PBE+D3(BJ) run on ordered W₀.₅Mo₀.₅Se₂ (space group P6̄m2), -2.25% uniaxial deformation along [0001] (remark: doubtful) finished: static dielectric constant κ = 14.7
PBEsol run on LiSc(CN₂)₂ (space group P2/m) finished: static dielectric constant κ = 16.8
PBE run on BaHCl (space group P4/nmm) finished: static dielectric constant κ = 9.7
PBE run on Zr₃GeO₈ (space group Pmmm) (remark: doubtful) finished: static dielectric constant κ = 39.4
PBEsol run on ordered AlSb₀.₇₅P₀.₂₅ (space group P4̄3m), +2% uniaxial deformation along [111] (remark: doubtful) finished: static dielectric constant κ = 13.3
r2SCAN+D4 run on Cd(SCN)₂ (space group C2/m) finished: static dielectric constant κ = 9.5
r²SCAN run on SrAl₂O(BO₃)₂ (space group R32) finished: static dielectric constant κ = 5.3
r2SCAN+rVV10 run on zinc blende GaSb (space group F4̄3m) finished: static dielectric constant κ = 16.3; vs expt.: static permittivity 15.69
r2SCAN+rVV10 run on calcium lutetium silver selenide (Ca₂LuAgSe₄) (space group Cmmm) finished: static dielectric constant κ = 21.8
PBEsol run on lanthanum yttrium oxide (LaYO₃) (space group P3̄m1) finished: static dielectric constant κ = 22.0; vs expt.: LaYO3 (Pnma): static permittivity 29 (film, La2O3 and Y2O3 combined 1:1)
HSE06 run on SrSbO₂Br (space group Cmcm) finished: static dielectric constant κ = 11.7
PBEsol run on aluminum gallium nitride (AlGa₂N₃) (space group Cmc2₁), +2.4% uniaxial deformation along [010] finished: static dielectric constant κ = 9.9
r2SCAN+rVV10 run on SBr₂ (space group Cc) finished: static dielectric constant κ = 6.2
PBEsol run on potassium sulfide (K₂S₃) (space group Cmc2₁), (001) plane strained biaxially by -3% (remark: doubtful) finished: static dielectric constant κ = 7.8
PBEsol run on strontium mercury oxide (SrHgO₂) (space group R3̄m) finished: static dielectric constant κ = 7.3
PBEsol run on titanium oxide (TiO₂) (space group I4̄2d), cell parameters taken from SnO₂ finished: static dielectric constant κ = 6.9; vs expt.: unstrained TiO2 (rutile, P42/mnm): static permittivity 90 (microwave substrate)
PBEsol run on chalcopyrite ZnSiAs₂ (remark: doubtful) finished: static dielectric constant κ = 14.5
PBEsol run on strontium lead fluoride (Sr₃PbF₈) (space group Pm3̄m) finished: static dielectric constant κ = 10.3
PBEsol run on vacancy-ordered double perovskite Cs₂TeCl₆ (space group Fm3̄m), (001) plane strained biaxially by -1% finished: static dielectric constant κ = 7.4
r2SCAN+rVV10 run on (H3O)Cl·H2O (space group Pm) finished: static dielectric constant κ = 7.6
HSE06 run on yttrium niobium oxide (YNbO₄) (space group I4₁/amd) finished: static dielectric constant κ = 13.2
PBE run on ordered Mg₀.₇₅Zn₀.₂₅O (space group Imm2), +1% uniaxial deformation along [100] finished: static dielectric constant κ = 9.6
r2SCAN+rVV10 run on BaB₂O₄ (space group C2) finished: static dielectric constant κ = 6.6; vs expt.: BaB2O4 (β, R3c): static permittivity 8.1 (along c, constant stress)
PBEsol run on barium zirconium lead oxide (Ba₂ZrPbO₆) (space group Fm3̄m), (111) plane strained biaxially by -2% finished: static dielectric constant κ = 44.0